Calculated properties

| formula | space group | system | functional | remark | result | measured |
|---|---|---|---|---|---|---|
| PdRhCa4 | No. 15 | - | r²SCAN | - | electric field gradient V_zz at Rh -10.2 ×10²¹ V/m²; electric field gradient asymmetry η at the rhodium nucleus 0.39; electric field gradient V_zz at Pd 4.21 ×10²¹ V/m²; electric field gradient asymmetry η at the palladium nucleus 0.58; absolute value of eQV_zz/h at the palladium nucleus 67.1 MHz; max. NQR freq. (Pd) 19.0 MHz | - |
| Rh5FeSc2B2 | No. 127 | - | r²SCAN | - | average QTAIM charge of Sc 1.65 e; average QTAIM charge of Fe 0.59 e; average QTAIM charge of Rh -0.72 e; average QTAIM charge of B -0.14 e | - |
| Ag2GeP2 | No. 122 | - | r²SCAN+SOC | The undoped crystal's own electrons and holes change the coefficient by 10 μV/K or more up to 10¹⁹ per cm³ at 300 K, up to 10¹⁹ at 600 K and up to 10²⁰ at 900 K, and the second set's often at heavier doping and lower temperature too. Those values, of which some even have their sign reversed, hang on the overlap, and on giving electrons and holes the same relaxation time. r2SCAN can close a real gap. HSE06 gives these bands a gap of 0.19 eV | thermopower of the undoped material at 300 K assuming DOS-proportional scattering 24 uV/K; thermopower of the undoped material at 600 K assuming DOS-proportional scattering 2 uV/K; thermopower of the undoped material at 900 K assuming DOS-proportional scattering -12 uV/K | - |
| RhY3O6 | No. 148 | at a temperature of 300 K | r²SCAN | - | frequency below which phonons contribute 50% of κ_L 63 cm⁻¹; frequency below which phonons contribute 90% of κ_L 164 cm⁻¹ | - |
| Zn7P10 | Fdd2 | O on P's site, site 16b at 0.08 0.25 0.21 | r²SCAN with HSE06 band edges | - | ZPL energy for hole capture by the -1 charge state 1.24 eV; relaxation energy E_rel (hole capture, initial charge -1) 0.43 eV; average vibrational quantum for hole capture by a center of charge -1 25 meV; lower limit on the Huang–Rhys factor for hole capture by a center of charge -1 17.0; classical NMP hole-capture barrier (initial charge state -1) 0.38 eV; PL peak position for radiative hole capture by the -1 charge state 0.81 eV | - |
| Hf2ScCe3P6 | No. 12 | - | r²SCAN | - | modulus of the Ce atomic spin moment with SO coupling 0.84 μB | - |
| Ti4PbO9 | No. 5 | - | GGA-PBEsol | - | harmonic mean of the directional hole effective masses 3.045 m0; Hill-averaged shear modulus G_H 18.32 GPa; E_VRH 50.96 GPa; Poisson's ratio (Voigt–Reuss–Hill average) 0.390; longitudinal sound velocity v_l (polycrystalline) 4.618 km s⁻¹ | - |
| In4Ag9 | No. 215 | - | r²SCAN | - | DOS at the Fermi level 0.16 per eV per atom | - |
| UTm6O12 | No. 148 | - | r²SCAN | - | root-mean-square displacement of Tm along one axis at 298 K 0.065 Å; root-mean-square displacement of U along one axis at 298 K 0.053 Å; root-mean-square displacement of O along one axis at 298 K 0.081 Å | - |
| IrY3O6 | No. 148 | - | r²SCAN | - | volumetric mass density 6.83 g/cm³; energy above the convex hull of competing phases 78 meV/atom; cohesive energy per atom 6.70 eV/atom | - |
| ordered Zr0.75Ti0.25Zn | No. 123 | - | r²SCAN | - | electric field gradient V_zz at Ti 0.38 ×10²¹ V/m²; electric field gradient asymmetry η at the titanium nucleus 0.45; absolute value of eQV_zz/h at the titanium nucleus 2.29 MHz; max. NQR freq. (Ti) 0.481 MHz | - |
| Al3AuHf4 | No. 25 | - | r²SCAN | - | average QTAIM charge of Hf 1.04 e; average QTAIM charge of Au -2.33 e; average QTAIM charge of Al -0.62 e | - |
| PtS2 | No. 58 | - | r²SCAN | - | DOS near E_F (about ±0.2 eV) 0.371 states/eV per atom | - |
| ZnAg2La3 | No. 123 | - | r²SCAN | - | optical absorption per unit volume of a small spherical particle in water between 400 and 700 nm 25 μm²/μm³; optical absorption per unit volume of a small spherical particle in water between 700 and 1350 nm 6.0 μm²/μm³ | - |
| V6CoPt | Pm-3 | - | r²SCAN | - | DOS at the Fermi level 0.87 per eV per atom | - |
| MnNaFr2As2 | No. 72 | - | r²SCAN+rVV10 | - | ρλ along the worst axis 324 ×10⁻¹⁶ Ω m²; transport spin polarization 100 % | - |
| spinel Cr2FeS4 | No. 227 | - | DFT-LDA | - | spin moment per Fe atom 2.18 μB; spin moment per Cr atom 2.14 μB | ordered moment = 3.69 μB (for Fe, at 4 K, by neutron diffraction, on a powder), ordered moment = 2.64 μB (for Cr, at 4 K, by neutron diffraction, on a powder) |
| GaF2 | C2/c | holes | r²SCAN+SOC | - | (S²σ/τ)_max at T = 300 K 8.7 ×10¹⁰ W/(m K² s); (S²σ/τ)_max at T = 600 K 18 ×10¹⁰ W/(m K² s); (S²σ/τ)_max at T = 900 K 24 ×10¹⁰ W/(m K² s) | - |
| Ga4NPAs2 | I-42m | - | GFN1-xTB (tight binding) | - | elastic constant C44 44.29 GPa; Poisson's ratio (Voigt–Reuss–Hill average) 0.272; H_V (empirical estimate) 5.490 GPa; longitudinal sound velocity v_l (polycrystalline) 4.892 km s⁻¹; transverse acoustic velocity v_T in polycrystalline form 2.740 km s⁻¹; θ_D from the mean sound velocity 332.8 K | - |
| Cd2P2O7·2H2O | P-1 | - | r²SCAN | - | number of electrons in occupied 2p states per O atom 5.1; occupied O 2p band centre relative to the VBM -2.96 eV | - |
| InTi4N (021) surface | No. 63 | top layer a half layer of Ti, then In | r²SCAN | - | vacuum work function 3.91 eV | - |
| Zr4CaSe8 | No. 166 | - | r²SCAN+rVV10 | - | shear modulus G 30.1 GPa; tensile modulus 73.1 GPa; Poisson's coefficient ν 0.21; volumetric mass density 5.12 g/cm³; hydrostatic bulk modulus 38.5 GPa; universal anisotropy 1.3 | - |
| trirutile TiLi2F6 | - | - | r²SCAN | - | absolute value of eQV_zz/h at the titanium nucleus 9.22 MHz; max. NQR freq. (Ti) 1.89 MHz | - |
| bcc K(110) grown on TiO2(110) [P42/mnm] | - | - | r²SCAN+rVV10 | this method failed a lab check: work of separation | work of interfacial separation 1.10 J/m2 | - |
| WCaBa2N4 | No. 70 | - | r²SCAN | - | average electron effective mass 1.10 m0 | - |
| MnLi2SbSe4 | No. 10 | - | r²SCAN | - | μ_Mn 4.22 μB | - |
| SmKSe2 | No. 166 | - | r²SCAN+rVV10 | - | valence-band hole effective mass within the ab plane 0.52 m0; c-axis hole mass m_h,c 2.8 m0 | - |
| Cd2GeO4 | No. 139 | - | GGA-PBEsol | - | median photon energy of the optical transitions 7.267 eV | - |
| amorphous GeSiTeS (atomic ratio Ge:Si:Te:S = 22:24:6:48) | - | - | r²SCAN+rVV10 | a learned potential made the glass; its conductivities tend to be high | Cahill–Pohl κ_min at 300 K 0.39 W/m·K; high-temperature minimum thermal conductivity (Cahill model) 0.41 W/m·K; longitudinal speed of sound 3.07 km s⁻¹; transverse sound velocity 1.75 km s⁻¹ | - |
| ordered SrIr2Sn0.5Ge1.5 | No. 115 | - | r²SCAN | - | mean atomic volume 19.6 Å³ per atom | - |
| ThRu2SiC | Cmcm | - | r²SCAN | - | mean atomic volume 15.8 Å³ per atom | - |
| brookite TiO2 | Pbca | Si on Ti's site, in the growth that favours it most | r²SCAN with HSE06 band edges | - | formation energy (charge +3, Fermi level at VBM) -1.29 eV | - |